K3GdSi2O7 (space group P6_3/mcm, #193) by DFT-r2SCAN → vibrational entropy at 50 K 29 J/(mol K), vibrational entropy at 100 K 98 J/(mol K), vibrational entropy at 200 K 214 J/(mol K), vibrational entropy at 298 K 304 J/(mol K), vibrational entropy at 600 K 494 J/(mol K), vibrational entropy at 1000 K 650 J/(mol K)
ScNiGe (space group Pnma) by DFT-r2SCAN → vibrational entropy at 50 K 6.0 J/(mol K), vibrational entropy at 100 K 25.8 J/(mol K), vibrational entropy at 200 K 63.9 J/(mol K), vibrational entropy at 298 K 90.9 J/(mol K), vibrational entropy at 600 K 141.3 J/(mol K), vibrational entropy at 1000 K 179.1 J/(mol K)
cubic Lu2O3 by DFT-r2SCAN → vibrational entropy at 50 K 8.5 J/(mol K), vibrational entropy at 100 K 30.0 J/(mol K), vibrational entropy at 200 K 73.5 J/(mol K), vibrational entropy at 298 K 110.5 J/(mol K), vibrational entropy at 600 K 187.5 J/(mol K), vibrational entropy at 1000 K 249.0 J/(mol K) [measured: standard entropy 110 J/(mol K) (298.15 K, evaluated compilation)]
CaS2O7 (space group P-1) by DFT-r2SCAN → vibrational entropy at 50 K 27 J/(mol K), vibrational entropy at 100 K 67 J/(mol K), vibrational entropy at 200 K 137 J/(mol K), vibrational entropy at 298 K 194 J/(mol K), vibrational entropy at 600 K 325 J/(mol K), vibrational entropy at 1000 K 439 J/(mol K)
Te2O5 (space group P2_1, #4) by DFT-r2SCAN → vibrational entropy at 50 K 9.8 J/(mol K), vibrational entropy at 100 K 33.6 J/(mol K), vibrational entropy at 200 K 86.1 J/(mol K), vibrational entropy at 298 K 132.3 J/(mol K), vibrational entropy at 600 K 234.5 J/(mol K), vibrational entropy at 1000 K 319.2 J/(mol K) [measured: standard entropy 132.7 J/(mol K) (298 K)]
BaSrAuAs (space group F-43m, #216) by r2SCAN+rVV10 → vibrational entropy at 50 K 43.6 J/(mol K), vibrational entropy at 100 K 96.4 J/(mol K), vibrational entropy at 200 K 160.8 J/(mol K), vibrational entropy at 298 K 199.6 J/(mol K), vibrational entropy at 600 K 268.8 J/(mol K), vibrational entropy at 1000 K 319.6 J/(mol K)
MgHfRh2 (space group Fm-3m, #225) by DFT-r2SCAN → vibrational entropy at 50 K 9.2 J/(mol K), vibrational entropy at 100 K 38.0 J/(mol K), vibrational entropy at 200 K 89.2 J/(mol K), vibrational entropy at 298 K 125.2 J/(mol K), vibrational entropy at 600 K 192.0 J/(mol K), vibrational entropy at 1000 K 242.4 J/(mol K)
Ti(TeO3)2 (space group P2_1/c, #14) by DFT-r2SCAN → vibrational entropy at 50 K 25.2 J/(mol K), vibrational entropy at 100 K 65.7 J/(mol K), vibrational entropy at 200 K 142.2 J/(mol K), vibrational entropy at 298 K 204.3 J/(mol K), vibrational entropy at 600 K 338.4 J/(mol K), vibrational entropy at 1000 K 447.3 J/(mol K)
HfZrO4 (space group P-4m2) by DFT-r2SCAN → vibrational entropy at 50 K 9.0 J/(mol K), vibrational entropy at 100 K 31.2 J/(mol K), vibrational entropy at 200 K 78.0 J/(mol K), vibrational entropy at 298 K 118.2 J/(mol K), vibrational entropy at 600 K 207.6 J/(mol K), vibrational entropy at 1000 K 280.2 J/(mol K)
Ba2CaBi2 (space group Cmc2_1, #36) by r2SCAN+rVV10 → vibrational entropy at 50 K 59.5 J/(mol K), vibrational entropy at 100 K 125.0 J/(mol K), vibrational entropy at 200 K 204.0 J/(mol K), vibrational entropy at 298 K 252.5 J/(mol K), vibrational entropy at 600 K 339.0 J/(mol K), vibrational entropy at 1000 K 402.5 J/(mol K)
Ba5Gd8Zn4O21 (space group I4/m, #87) by DFT-r2SCAN → vibrational entropy at 50 K 87 J/(mol K), vibrational entropy at 100 K 293 J/(mol K), vibrational entropy at 200 K 684 J/(mol K), vibrational entropy at 298 K 988 J/(mol K), vibrational entropy at 600 K 1596 J/(mol K), vibrational entropy at 1000 K 2067 J/(mol K)
LaMg3Sb3 (space group R-3, #148) by r2SCAN+rVV10 → vibrational entropy at 50 K 35.7 J/(mol K), vibrational entropy at 100 K 98.7 J/(mol K), vibrational entropy at 200 K 196.0 J/(mol K), vibrational entropy at 298 K 260.4 J/(mol K), vibrational entropy at 600 K 378.7 J/(mol K), vibrational entropy at 1000 K 467.6 J/(mol K)